{"formula": "Pt2InSe3", "sg": "R-3m", "xc": "HSE06 hybrid DFT", "computed E_gap [eV]": 0.51}
{"formula": "Ti2CuAg", "sg": "P4/mmm", "xc": "DFT (PBEsol)", "lowest zone-center optical phonon frequency (negative if imaginary) [cm^-1]": 104.3, "basal-plane resistivity due to electron-phonon scattering at 300 K [μΩ cm]": 22.28, "phonon contribution to the c-axis resistivity at 300 K [μΩ cm]": 40.74, "electronic mean free path ℓ at 300 K [nm]": 2.753}
{"formula": "Rb2PdI5Br", "sg": "P42_12", "xc": "r2SCAN+rVV10", "theoretical density [g cm⁻³]": 4.95, "formation energy with respect to competing phases [meV per atom]": 9, "E_coh per atom [eV atom⁻¹]": 2.58}
{"formula": "Li2CaTa2O7", "sg": "I4/mmm", "xc": "HSE06 hybrid DFT", "mean atomic volume [Å^3/atom]": 11.7}
{"formula": "AuIn2", "sg": "P-3m1", "xc": "DFT (PBE)", "computed E_gap [eV]": 0.00, "lab value": "AuIn2 (Fm-3m): band gap = 0 eV (a metal, no gap)"}
{"formula": "B2 AgCd", "case": "P = 3 GPa", "xc": "WC", "mean atomic volume [Å^3/atom]": 17.6, "lab value": "AgCd (Pm-3m) at ambient pressure: volume = 18.46 Å³/atom (diffraction)"}
{"formula": "LaAlGe", "sg": "I4_1md", "case": "(001) plane strained biaxially by +3.6%, remaining dimensions unchanged", "xc": "r2SCAN meta-GGA", "D(E) averaged from about 0.2 eV below to about 0.2 eV above E_F [states/eV per atom]": 0.278, "orientationally averaged unscreened plasma frequency [eV]": 1.989, "intraband plasma frequency ω_p (E ∥ ab) [eV]": 2.136, "c-axis Drude plasma frequency [eV]": 1.654, "direction-averaged ρλ [10⁻¹⁶ Ω m²]": 62.81, "product of resistivity and electron mean free path in the ab plane [10⁻¹⁶ Ω m²]": 55.96}
{"formula": "Cs2AgMnCl6", "sg": "Fm-3m", "xc": "r2SCAN+U+rVV10", "theoretical density [g cm⁻³]": 4.05, "formation energy with respect to competing phases [meV per atom]": -2, "DOS(E_F) [per eV per atom]": 0.12}
{"formula": "Al12As", "sg": "R-3m", "xc": "r2SCAN meta-GGA", "net magnetic moment μ [μB/atom]": 0.00}
{"formula": "Mg2HgZn3", "sg": "P6_3/mmc", "xc": "r2SCAN meta-GGA", "theoretical density [g cm⁻³]": 7.08, "E_coh per atom [eV atom⁻¹]": 1.51, "DOS(E_F) [per eV per atom]": 0.244}
{"formula": "CrAsO4", "sg": "Cmmm", "xc": "r2SCAN meta-GGA", "theoretical density [g cm⁻³]": 5.57, "E_coh per atom [eV atom⁻¹]": 4.73}
{"formula": "Rb2CaH4", "sg": "I4/mmm", "case": "compare: mixture", "xc": "DFT-LDA", "volume in the local-density approximation [Å^3/atom]": 19.38, "E_form calculated within the LDA [eV atom⁻¹]": -0.448, "lab value": "volume = 21.43 Å³/atom (diffraction)"}
{"formula": "Os2HfSn", "sg": "Fm-3m", "xc": "DFT (PBE)", "enthalpy of formation [eV atom⁻¹]": -0.22}
{"formula": "TlInSn2S4", "sg": "C2/m", "xc": "HSE06 hybrid DFT", "computed direct gap E_g^dir [eV]": 1.56}
{"formula": "B19 WIr", "case": "under biaxial strain of +0.75% in the (001) plane", "xc": "DFT-LDA", "D(E) averaged from about 0.2 eV below to about 0.2 eV above E_F [states/eV per atom]": 0.609, "mean Fermi speed [10⁵ m/s]": 5.914}
{"formula": "ThC2", "sg": "P3_121", "xc": "PBEsol, from the Fermi surface", "mean plasma frequency [eV]": 5.07}
{"formula": "brucite MgH2O2", "sg": "P-3m1", "case": "+3% biaxial strain in the (0001) plane, other dimensions held", "xc": "PBE+D3(BJ)", "mean NN distance [Å]": 1.200, "minimum distance from H to its nearest neighbors [Å]": 0.966, "longest H bond length in the first coordination shell [Å]": 0.966}
{"formula": "Li3Be2I7", "sg": "C2", "xc": "r2SCAN meta-GGA", "computed E_gap [eV]": 4.42}
{"formula": "NaNCS", "sg": "R3m", "xc": "DFT (PBEsol)", "theoretical density [g cm⁻³]": 1.713, "mean NN distance [Å]": 1.642, "unit-cell parameter a [Å]": 4.058, "cell length c [Å]": 16.53, "average distance from the S site to its first coordination shell [Å]": 1.617, "lab value": "NaNCS (Pnma): density = 1.73 g/cm³"}
{"formula": "Na2TeI6", "sg": "R-3", "xc": "rev-vdW-DF2", "theoretical density [g cm⁻³]": 4.50, "formation energy with respect to competing phases [meV per atom]": -11}
{"formula": "ZrTiSi", "sg": "R3m", "xc": "DFT (PBEsol)", "mean atomic volume [Å^3/atom]": 19.0}
{"formula": "RbVO2", "sg": "P2_12_12_1", "xc": "r2SCAN+U", "highest magnetic moment on any atom [Bohr magnetons]": 1.48}
{"formula": "GaAs with 10^18.8 zinc dopant atoms per cubic centimetre, synthesized at 900 °C with the anion share set to 0", "xc": "VASP (PBEsol)", "log10 of the p-type carrier density in 1/cm³": 18.80, "acceptor ionization energy [eV]": 0.0212, "log₁₀ of the charge carried by compensating defects in e per cm³": 13.41, "μ − μ_sat [eV]": -0.618}
{"formula": "MgZn5O6", "sg": "Cmmm", "xc": "r2SCAN meta-GGA", "enthalpy of formation [eV atom⁻¹]": -1.81}